r²SCAN+rVV10 gives orthorhombic Cu3Sn (001) deposited on cubic NaBr (100) (remark: this method failed a lab check: work of separation) a work of separation W_sep of 0.301 J m-2. r²SCAN+U gives MnAcAsO6 (P312, trigonal) an energy above the convex hull of 41 meV atom⁻¹, a ρ of 6.52 g/cc and a heat of formation with spin-orbit effects included of -2.400 eV atom⁻¹. r²SCAN predicts that PbCdO3 (lead cadmium oxide) (R-3, rhombohedral) has an energy above the convex hull of 0.0 meV atom⁻¹, a cohesion energy of 3.61 eV atom⁻¹, a ρ of 8.72 g/cc and a heat of formation with spin-orbit effects included of -1.073 eV atom⁻¹. r²SCAN predicts that Zr3Ni2Ga4 (C2/m) has an average Bader charge of Zr of 1.48 e, an average Bader charge of Ni of -0.73 e and an average Bader charge of Ga of -0.75 e. r²SCAN+U+rVV10 gives CsTlMoBr6 (P-31c) a shortest Mo–Br bond length of 2.61 Å, a shortest Tl–Br bond length of 2.98 Å and a shortest Cs–Br bond length of 3.55 Å. r²SCAN+rVV10 with HSE06 band edges gives Te on Sb's site in InSb2S4Cl (C2/m) (site 4i at 0.2 0 0.1, in the growth that favours it most) a ΔEf(q = +1) with the Fermi energy at the VBM of -0.75 eV and a ΔEf(q = -1) with the Fermi energy at the VBM of 2.21 eV. r²SCAN+rVV10 predicts that HgIn2TeS3 (P1) has a hole eff. mass (4° from [11−1]) of 0.22 mₑ, a hole eff. mass (15° from [111]) of 1.3 mₑ and a hole eff. mass (12° from [1−10]) of 3.0 mₑ. r²SCAN gives ordered Hf0.5Ti0.5V2 (F-43m, cubic) an ωp of 1.98 eV, an RMS Fermi velocity of 1.38 ×10⁵ m/s and a ρ·λ of 19.0 ×10⁻¹⁶ Ω m². r²SCAN + spin-orbit coupling gives hole transport in BiCa4AsO (I4mm, tetragonal) a thermopower at 900 K for a doping level of 1e+18 cm⁻³ of 556 μV/K, a thermopower at 900 K for a doping level of 1e+19 cm⁻³ of 365 μV/K, a thermopower at 900 K for a doping level of 1e+20 cm⁻³ of 187 μV/K and a thermopower at 900 K for a doping level of 1e+21 cm⁻³ of 82 μV/K. r²SCAN+rVV10 gives CdS (cadmium sulfide) (P63mc, hexagonal) a maximum phonon wavenumber of 301 cm-1, a phonon band center of 175 cm-1, a TD derived from the average phonon frequency of 336 K, a largest phonon DOS gap of 86 cm-1, a vibrational zero-point energy of 32.6 meV atom⁻¹ and a cv at 298 K of 0.320 J g⁻¹ K⁻¹. When CdS (wurtzite, P63mc) is measured, the Debye temperature is 215 K (calorimetric, low-temperature limit). HSE06 gives the point defect Vac_Sb in WSb2O6 (P-1, triclinic) (site 2i at 0.42 0.37 0.33) a (1+/1−) level relative to the valence band maximum of 1.04 eV, a (1+/1−) level's depth below the conduction band minimum of 1.40 eV, a (1−/3−) level relative to the valence band maximum of 1.31 eV and a (1−/3−) level's depth below the conduction band minimum of 1.13 eV. r²SCAN gives the (010) facet of Fe5Ni6Cu intermetallic (Cmmm, orthorhombic) (10.5 Å film) a density of states within about 0.2 eV of the Fermi energy of 0.651 states/eV per atom, an electron spin polarization in an energy window around EF of -68.48 % and a largest local magnetic moment (spin contribution) of 3.307 Bohr magnetons. LDA (VWN) predicts that CuZn2Al intermetallic (Pmm2, orthorhombic) has a density of states within about 0.2 eV of the Fermi energy of 0.246 states/eV per atom and a Fermi-surface average of vF of 8.753 10⁵ m/s. r²SCAN predicts that BiVO4 (C2) has a rigidity modulus of 21 GPa and an elastic modulus (E) of 48 GPa. r²SCAN with HSE06 band edges predicts that the point defect P_Si in olivine-type Ca2SiS4 (in the growth that favours it most) has a ΔEf(q = +1) with the Fermi energy at the VBM of -1.21 eV, a ΔEf(q = 0) with the Fermi energy at the VBM of 1.72 eV, a ΔEf(q = -1) with the Fermi energy at the VBM of 4.01 eV, a ΔEf(q = -2) with the Fermi energy at the VBM of 8.15 eV and a ΔEf(q = -3) with the Fermi energy at the VBM of 12.33 eV. r²SCAN gives rhombohedral Ca3SiO5 a static dielectric constant of 9.6. r²SCAN predicts that the (0001) facet of PdAuIn2 intermetallic (P-3m1, trigonal) (outermost layer a half layer of Au, subsurface In) has a direction-averaged surface stress (tensile positive) of 0.5 N/m. r²SCAN predicts that the N_Ge–S_Ge complex in diamond-cubic Ge has an Eb for (N_Ge-S_Ge)[1+] from N_Ge[0] + S_Ge[1+] (positive = bound) of 2.07 eV. r²SCAN gives La3Ru2Ge7 (lanthanum ruthenium germanide) (Cmmm, orthorhombic) an average Bader charge of La of 1.50 e, an average Bader charge of Ru of -0.79 e and an average Bader charge of Ge of -0.42 e. r²SCAN predicts that ScHfPd3 intermetallic (C2/m, monoclinic) has a density of states at the Fermi level with spin-orbit coupling of 0.44 per eV per atom. r²SCAN gives Ti2NbGa intermetallic (Cmcm, orthorhombic) an ωp of 3.12 eV, an RMS Fermi velocity of 2.81 ×10⁵ m/s, a ρ·λ of 15.0 ×10⁻¹⁶ Ω m², a lowest free-carrier plasma energy of 3.03 eV, a ħω_p (max) of 3.18 eV and a ρλ along the most favorable axis of 14.6 ×10⁻¹⁶ Ω m². r²SCAN+U predicts that CaV3O6 (P42/nmc) has a ρ of 4.61 g/cc, an E_hull (compound itself excluded from the hull) of 44 meV atom⁻¹ and a D(EF) of 0.14 per eV per atom. r²SCAN+D4 predicts that C8H6I4 (P-1, triclinic) has a calculated energy band gap of 2.68 eV. PBEsol predicts that the neutral point defect Te_Pd in Pd3Te8 (palladium telluride) (R-3, rhombohedral) (33-atom cell, Pd-rich) has a formation energy of 2.43 eV. r²SCAN predicts that tetracalcium phosphate (Ca4O9P2) has a Pugh's ductility index (B/G) of 1.89, a longitudinal sound velocity of 6.85 km s⁻¹, a transverse elastic wave velocity vt of 3.82 km s⁻¹, a Debye-averaged speed of sound of 4.25 km s⁻¹, a characteristic Debye temperature Θ of 536 K and a minimum phonon thermal conductivity of 1.4 W/m-K. r²SCAN gives Mg3MoN4 (magnesium molybdenum nitride) (P1, triclinic) a ρ of 4.57 g/cc and a cohesion energy of 4.64 eV atom⁻¹. r²SCAN gives Ca2NiPdSn4 intermetallic (Amm2, orthorhombic) a Vzz at the Ni nucleus of 1.66 ×10²¹ V/m², a Ni quadrupolar asymmetry parameter ηQ of 0.14, a Ni quadrupolar coupling magnitude of 6.50 MHz, a highest ν_NQR(Ni) of 3.26 MHz, a Vzz at the Pd nucleus of -2.52 ×10²¹ V/m² and a Pd quadrupolar asymmetry parameter ηQ of 0.72. r²SCAN+rVV10 predicts that In4AsP3 (I-42m) has a BTE-calculated LTC along the a axis at 300 K using r2SCAN of 36.02 W/m-K, a BTE-calculated b-direction phonon thermal conductivity κph at 300 K in r2SCAN of 36.02 W/m-K, a κL along c at 300 K (r2SCAN-BTE) of 29.67 W/m-K, a cutoff MFP giving half of the total lattice thermal conductivity at 300 K by the BTE with the r2SCAN meta-GGA of 728.8 nm, a lattice contribution to the thermal conductivity at 300 K (directional average, single isotope per element, r2SCAN + BTE) of 34.02 W/m-K and a 4ph scattering rate Γ_4ph normalised by the total rate for heat-carrying modes at 300 K (BTE with r2SCAN force constants) of 25.8 %. r²SCAN gives Ta4CoSi (tantalum cobalt silicide) (P4/mcc, tetragonal) an average Bader volume of Ta of 16.0 Å3, an average Bader volume of Co of 14.1 Å3 and an average Bader volume of Si of 16.8 Å3. r²SCAN gives PbO2 (I4/m) a V/N of 17.8 A^3/atom. In the lab, PbO2 (P42/mnm) shows a volume of 13.87 Å³/atom (diffraction). r²SCAN+rVV10 predicts that AcUHfS6 (P-31c) has a Vzz at the S nucleus of 1.56 ×10²¹ V/m², a S quadrupolar asymmetry parameter ηQ of 0.51, a S quadrupolar coupling magnitude of 2.61 MHz and a highest ν_NQR(S) of 1.36 MHz. r²SCAN+rVV10 gives CuGdSrTeS2 (Cmcm, orthorhombic) an energy above the convex hull of 59 meV atom⁻¹, a cohesion energy of 4.89 eV atom⁻¹, a ρ of 5.37 g/cc and a heat of formation with spin-orbit effects included of -1.716 eV atom⁻¹.